Computed values

orthorhombic Cd₃SnF₂ (Cmcm), under 1 GPa by DFT (r2SCAN) -> lattice constant a 7.730 Å, lattice constant b 11.61 Å, lattice constant c 5.215 Å, theoretical density 7.011 g/cm^3, average nearest-neighbor distance 2.436 Å, average first-shell bond length around the Cd site 2.342 Å
cubic SrB₆ (Pm3̄m) by LAK -> lattice constant a 4.205 Å; vs measured: a = 4.195 Å
Ni3PtAg5 (Imm2), spins alternating (100) planes by DFT (PBEsol) (remark: doubtful: a label or description may not fit the structure that was computed) -> lattice constant a 3.833 Å, lattice constant b 8.243 Å, lattice constant c 8.218 Å, theoretical density 11.65 g/cm^3, average nearest-neighbor distance 2.577 Å
inverse Heusler Fe₂CoSi (F4̄3m) by B3LYP -> lattice constant a 5.757 Å; vs measured: a = 5.64 Å (polycrystal, 295 K, powder X-ray diffraction)
cubic As₄SiS₈ (F4̄3m), under 2 GPa by DFT (r2SCAN) -> lattice constant a 10.35 Å, theoretical density 3.497 g/cm^3, average nearest-neighbor distance 2.301 Å, shortest center-to-vertex distance in the S coordination polyhedron 2.122 Å, longest S–neighbour distance in the first coordination sphere 2.414 Å, relative volume change -3.990 %
trigonal Y₃As₂Bi (P3̄m1), biaxial ε_∥ = -0.8%, (0001) plane by DFT (r2SCAN) -> lattice constant a 4.174 Å, lattice constant c 10.55 Å, theoretical density 6.523 g/cm^3, average nearest-neighbor distance 2.946 Å, shortest center-to-vertex distance in the Bi coordination polyhedron 3.119 Å, longest Bi–neighbour distance in the first coordination sphere 3.119 Å
monoclinic Sn₂Cd₂Se₃Te (C2/m), under 1.5 GPa by DFT (r2SCAN) -> lattice constant a 13.78 Å, lattice constant b 4.212 Å, lattice constant c 7.209 Å, theoretical density 6.672 g/cm^3, average nearest-neighbor distance 2.862 Å, shortest center-to-vertex distance in the Te coordination polyhedron 3.006 Å
pyrochlore Y₂V₂O₇ by DFT (r2SCAN) -> lattice constant a 10.00 Å, theoretical density 5.202 g/cm^3, average nearest-neighbor distance 1.993 Å, shortest center-to-vertex distance in the Y coordination polyhedron 2.165 Å, longest Y–neighbour distance in the first coordination sphere 2.165 Å; vs measured: a = 10.014 Å (X-ray diffraction)
orthorhombic perovskite BiInO₃ (Pna2₁), biaxial ε_∥ = +1%, (010) plane by hybrid DFT (HSE06) -> lattice constant a 5.995 Å, lattice constant b 5.561 Å, lattice constant c 8.606 Å, theoretical density 8.606 g/cm^3, average nearest-neighbor distance 2.143 Å, shortest center-to-vertex distance in the Bi coordination polyhedron 2.140 Å; vs measured: BiInO3 (Pna21): a = 5.955, b = 5.602, c = 8.386 Å (diffraction, on the paper's own axes)
LaPO4 (P21/c) by revTPSS -> lattice constant a 6.495 Å, lattice constant b 7.106 Å, lattice constant c 8.298 Å, lattice parameter β 126.31 °; vs measured: a = 6.839, b = 7.075, c = 6.508 Å (monazite, P21/n setting, powder XRD, on the paper's own axes)
cubic ScNiAs (F4̄3m) by DFT (r2SCAN) -> lattice constant a 5.799 Å, theoretical density 6.082 g/cm^3, average nearest-neighbor distance 2.511 Å, shortest center-to-vertex distance in the As coordination polyhedron 2.511 Å, longest As–neighbour distance in the first coordination sphere 2.511 Å
CH6N4O4 (P21/c), at 2 GPa by HSE06+D3 -> lattice constant a 3.512 Å, lattice constant b 13.46 Å, lattice constant c 10.53 Å, theoretical density 1.883 g/cm^3, average nearest-neighbor distance 1.122 Å, shortest center-to-vertex distance in the O coordination polyhedron 1.247 Å; vs measured: CH6N4O4 (P21/c): a = 3.701, b = 13.875 Å (single crystal, 296 K, single-crystal X-ray diffraction, on the paper's own axes)
chalcopyrite CdSiAs₂, Y-for-Cd substitution, substitution level 1/8 by DFT (r2SCAN) -> lattice constant a 5.994 Å, lattice constant c 10.85 Å, average nearest-neighbor distance at the 4-coordinate dopant site 2.760 Å, ΔV/V (per-atom volumes) 1.706 %
triclinic AgPd(IO₃)₃ (P1̄) by r²SCANh -> lattice constant a 7.390 Å, lattice constant b 8.050 Å, lattice constant c 8.515 Å, unit-cell parameter α 63.13 °, lattice parameter β 76.91 °, lattice angle γ 82.76 °
tetragonal V₂RhPt (P4/mmm) by DFT (r2SCAN) -> lattice constant a 3.813 Å, lattice constant c 3.766 Å, theoretical density 12.13 g/cm^3, average nearest-neighbor distance 2.680 Å, average distance between V and its 12 nearest neighbours 2.685 Å
orthorhombic BaZnF₄ (Cmc2₁) by rev-vdW-DF2 -> lattice constant a 4.236 Å, lattice constant b 14.551 Å, lattice constant c 5.840 Å; vs measured: a = 4.191, b = 14.528, c = 5.837 Å (100 K, diffraction, on the paper's own axes)
orthorhombic Rb₂TlP (Amm2) by DFT (r2SCAN) -> lattice constant a 4.281 Å, lattice constant b 5.399 Å, lattice constant c 13.18 Å, theoretical density 4.428 g/cm^3, average nearest-neighbor distance 3.136 Å, average distance between P and its 2 nearest neighbours 2.701 Å
rhombohedral ZrTiNi₂Ge₂ (R3m), Sc-for-Zr substitution, substitution level 1/4 by DFT (r2SCAN) -> lattice constant a 4.053 Å, lattice constant c 19.97 Å, average nearest-neighbor distance at the 4-coordinate dopant site 2.530 Å, ΔV/V (per-atom volumes) -0.003 %
Pb6S2SeTe3 (Pmmm), -0.75% biaxial strain in the (001) plane by hybrid DFT (HSE06) -> lattice constant a 4.417 Å, lattice constant b 6.276 Å, lattice constant c 13.43 Å, theoretical density 7.890 g/cm^3, average nearest-neighbor distance 3.124 Å, shortest center-to-vertex distance in the Pb coordination polyhedron 3.100 Å
trigonal LaCuIn (P31m), Zn-for-In substitution, substitution level 1/9 by DFT (r2SCAN) -> lattice constant a 7.532 Å, lattice constant c 4.251 Å, average nearest-neighbor distance at the 12-coordinate dopant site 3.146 Å, ΔV/V (per-atom volumes) -1.186 %
orthorhombic Ba₂YInSe₅ (Cmc2₁) by DFT (r2SCAN) -> lattice constant a 4.286 Å, lattice constant b 19.016 Å, lattice constant c 13.435 Å; vs measured: a = 4.252, b = 18.74, c = 13.271 Å (153 K, diffraction, on the paper's own axes)
rhombohedral InSbS₂ (R3m), biaxial ε_∥ = +0.75%, (0001) plane by r²SCAN+rVV10 -> lattice constant a 3.930 Å, lattice constant c 23.13 Å, theoretical density 4.842 g/cm^3, average nearest-neighbor distance 2.779 Å, shortest center-to-vertex distance in the Sb coordination polyhedron 2.684 Å, longest Sb–neighbour distance in the first coordination sphere 2.867 Å
orthorhombic BaCaCdS₃ (Cmcm) by DFT (r2SCAN) -> lattice constant a 4.216 Å, lattice constant b 13.94 Å, lattice constant c 10.64 Å, theoretical density 4.098 g/cm^3, average nearest-neighbor distance 2.685 Å
tetragonal CdZn₃Se₄ (P4̄m2) by hybrid DFT (HSE06) -> lattice constant a 4.097 Å, lattice constant c 11.69 Å, theoretical density 5.285 g/cm^3, average nearest-neighbor distance 2.497 Å